First-principles data

DFT-PBEsol gives rhombohedral sodium azide (remark: doubtful) a minimum optical phonon frequency ω_min at the Γ point (imaginary modes negative) of 124.0 1/cm.
r2SCAN+rVV10 gives Tc2C (P-3m1) a mean atomic volume of 11.4 Å³/atom.
When AlCu (η, C2/m) is measured, the density is 5.31 g/cm³. DFT-PBEsol predicts that rhombohedral AlCu (No. 166) has a mass density of 5.654 g/cm3, an average distance from each atom to its closest neighbor of 2.579 Å, an a of 2.748 Å, a c of 12.20 Å and a mean Al-site bond distance (CN = 12) of 2.663 Å.
DFT-PBE predicts that tetragonal AlGeMg (No. 129) has a mass density of 3.55 g/cm3, a decomposition energy (negative if stable) of 78 meV atom⁻¹, a cohesive energy (E_coh) of 2.95 eV atom⁻¹ and a DOS at E_F of 0.37 per eV per atom.
PBE linear response, mean field predicts that hexagonal GeMnNi (No. 189) (transition: Curie) has a MFA Curie temperature from linear-response J_ij of 683 K.
DFT-r2SCAN gives orthorhombic LiHSe (lithium hydroselenide) (No. 40) a mean atomic volume of 18.4 Å³/atom.
As measured, Bi2S3 (Pnma) has a volume of 25.35 Å³/atom (diffraction). r2SCAN+rVV10 gives monoclinic Bi2S3 (bismuth sulphide) (No. 15) a mean atomic volume of 25.7 Å³/atom.
As measured, Lu2O3 (C-type, Ia-3) has a formation enthalpy of -1878 kJ/mol. r2SCAN+rVV10 gives orthorhombic Lu2O3 (lutetium sesquioxide) (No. 62) an E_form of -3.83 eV atom⁻¹.
DFT-HSE06 predicts that tetragonal CdMnSe2 (No. 115) has a calculated min. direct gap of 2.43 eV.
DFT-PBE gives trigonal IrRe2Ta3 (No. 164) (remark: metallic, and in good metals electrons carry most of the heat) a Debye sound velocity of 2.42 km s⁻¹, a maximum sound velocity over all directions of 4.85 km s⁻¹, a minimum sound velocity over all directions of 1.71 km s⁻¹, a polycrystalline acoustic impedance of 85.6 MRayl and a Cahill's glass limit of the phonon thermal conductivity at 300 K of 0.71 W m-1 K-1.
r2SCAN+rVV10 predicts that AgPb2SbSe4 (Cmmm) has a mass density of 7.55 g/cm3, a decomposition energy (negative if stable) of 54 meV atom⁻¹, a cohesive energy (E_coh) of 3.27 eV atom⁻¹ and a DOS at E_F of 0.03 per eV per atom.
DFT-r2SCAN gives Ti3IrC2 (P63/mmc) a mean atomic volume of 11.9 Å³/atom.
DFT-HSE06 gives monoclinic H3KSn (No. 8) a calculated min. direct gap of 3.33 eV.
EAM (force field) gives gamma-titanium monoaluminide (No. 123) (at 4 GPa) (remark: without LO-TO splitting) a highest-frequency Γ mode without LO–TO splitting of 439 1/cm.
DFT-PBEsol gives Ni2P (Fm-3m) a total magnetic moment per atom of 0.00 μB per atom.
PET-MAD-S 1.6 (machine-learned potential) predicts that Sc2GaN3 (I4/mmm) has a mean atomic volume of 10.8 Å³/atom.